{"formula": "β-Cu2V2O7", "sg": "C2/c", "measured": "Cu2V2O7 (Fdd2): ordered moment = 0.93 μB (for Cu, neutron diffraction)", "xc": "HSE06", "max abs(m) in Cu atomic spheres [Bohr magnetons]": 0.76}
{"formula": "monoclinic ZrO2", "sg": "P21/c", "case": "F on O's site next to La on Zr's site", "xc": "r2SCAN", "(1+/0) CTL above the VBM [eV]": -0.02}
{"formula": "Na2PH", "sg": "Cmcm", "xc": "HSE06", "calculated minimum direct band gap [eV]": 2.20, "bandgap calculated with spin–orbit coupling (SOC) [eV]": 2.19}
{"formula": "triclinic Au1 S1 Te2", "sg": "P-1", "xc": "r²SCAN+rVV10", "density of states at the Fermi energy including spin-orbit interaction [per eV per atom]": 0.33}
{"formula": "monoclinic Cr1 Se4 Te1", "sg": "P2/m", "xc": "r²SCAN+rVV10", "elastic tensor component C11 [GPa]": 27.1, "elastic tensor component C12 [GPa]": 19.3, "elastic tensor component C13 [GPa]": 26.6, "elastic tensor component C22 [GPa]": 105, "elastic tensor component C23 [GPa]": 27.4, "elastic tensor component C33 [GPa]": 122}
{"formula": "orthorhombic B2 Li2 S5", "sg": "Cmcm", "xc": "r2SCAN", "highest LO frequency of the IR-active modes [cm^-1]": 957}
{"formula": "B1 N1", "case": "Sn diffusing interstitially, zinc-blende, 2+ charge state", "xc": "CCSD(T) embedded in RPA+", "remark": "this method missed its lab check", "E_mig for diffusion in three dimensions [eV]": 7.11}
{"formula": "CdCN2", "sg": "R-3m", "case": "N vacancy, in equilibrium with the phases into which the crystal would decompose", "xc": "r²SCAN with HSE06 band edges", "E_f(q = +1, E_F = E_VBM) [eV]": -0.31}
{"formula": "K2SnS6O21", "sg": "P-3", "xc": "r²SCAN with spin–orbit coupling", "valence-band spin splitting [meV]": 0.00, "spin-splitting parameter α of the valence band [eV Å]": 0.00, "conduction-band spin splitting [meV]": 0.00, "conduction-band spin-splitting coefficient α [eV Å]": 0.00}
{"formula": "Ca6Au5Sb", "sg": "Immm", "xc": "r2SCAN", "density of states at the Fermi energy including spin-orbit interaction [per eV per atom]": 0.44}
{"formula": "Pt2Zn3In2", "sg": "P63/mmc", "xc": "r2SCAN", "energy width ΔE of the hyperbolic window [eV]": 0.00, "average imaginary part of the interband relative permittivity (800–2500 nm)": 40}
{"formula": "tetragonal Ba1 S3", "sg": "P-42_1m", "case": "F dopant on a S site, 4e site (0.18, 0.68, 0.48)", "xc": "r²SCAN+rVV10 with HSE06 band edges", "acceptor ionization energy (0/1-) [eV]": 0.87, "(0/1-) CTL below the CBM [eV]": 1.60}